First-principles data

r²SCAN predicts that YZnAl (space group Ima2) has a Bader volume averaged over Y sites of 16.9 Å^3, a Bader volume averaged over Zn sites of 22.1 Å^3 and a Bader volume averaged over Al sites of 22.4 Å^3.

HSE06 gives Zn_{Al}–Li_{Al} in w-AlN a net spin magnetic moment ms at defect charge -1 of 2 Bohr magnetons, a net spin magnetic moment ms at defect charge -2 of 1 Bohr magnetons and a net spin magnetic moment ms at defect charge -3 of 0 Bohr magnetons.

r²SCAN predicts that Ba3V2O8 (space group R-3m) has a mean force-constant self-term for Ba of 90 N/m, a mean force-constant self-term for V of 824 N/m and a mean force-constant self-term for O of 218 N/m.

r²SCAN predicts that SrCaAgSn (space group F-43m) (remark: elastically unstable) has a crystal density of 5.09 g cm⁻³.

HSEsol gives rock salt HoN (remark: 4f levels left out) a calculated direct gap Eg^dir of 1.20 eV. In the lab, HoN (Fm-3m) shows a smallest direct gap of 1.48 eV (film, optical spectroscopy).

PBEsol ΔSCF, scaled to measurement gives KGd3O2NI3 (space group C2/m) (site: Gd3) an estimated E_abs (Ce³⁺, lowest 4f→5d) of 2.62 eV.

r²SCAN gives Ba3CaRu2O9 (space group P-3m1) a highest phonon frequency ω_max of 778 cm-1, a DOS-weighted average phonon frequency ωav of 305 cm-1, a Debye temp. (from avg. phonon frequency) of 586 K, a width of the widest forbidden frequency range between phonon bands of 49 cm-1, a vibrational zero-point energy of 56.8 meV per atom and a cv at 298 K of 0.381 J/g·K. In experiments on Ba3CaRu2O9 (P63/mmc), the Debye temperature is 360 K (polycrystal, calorimetric, heat capacity).

r2SCAN with HSE06 band edges gives O vacancy in AgPO3 (space group P21/c) (site 4e at 0.38 0.73 0.06, in the growth that favours it most) (remark: further charges may be stable) a ΔEf(q = +1) with the Fermi energy at the VBM of 1.43 eV and a ΔEf(q = 0) with the Fermi energy at the VBM of 1.39 eV.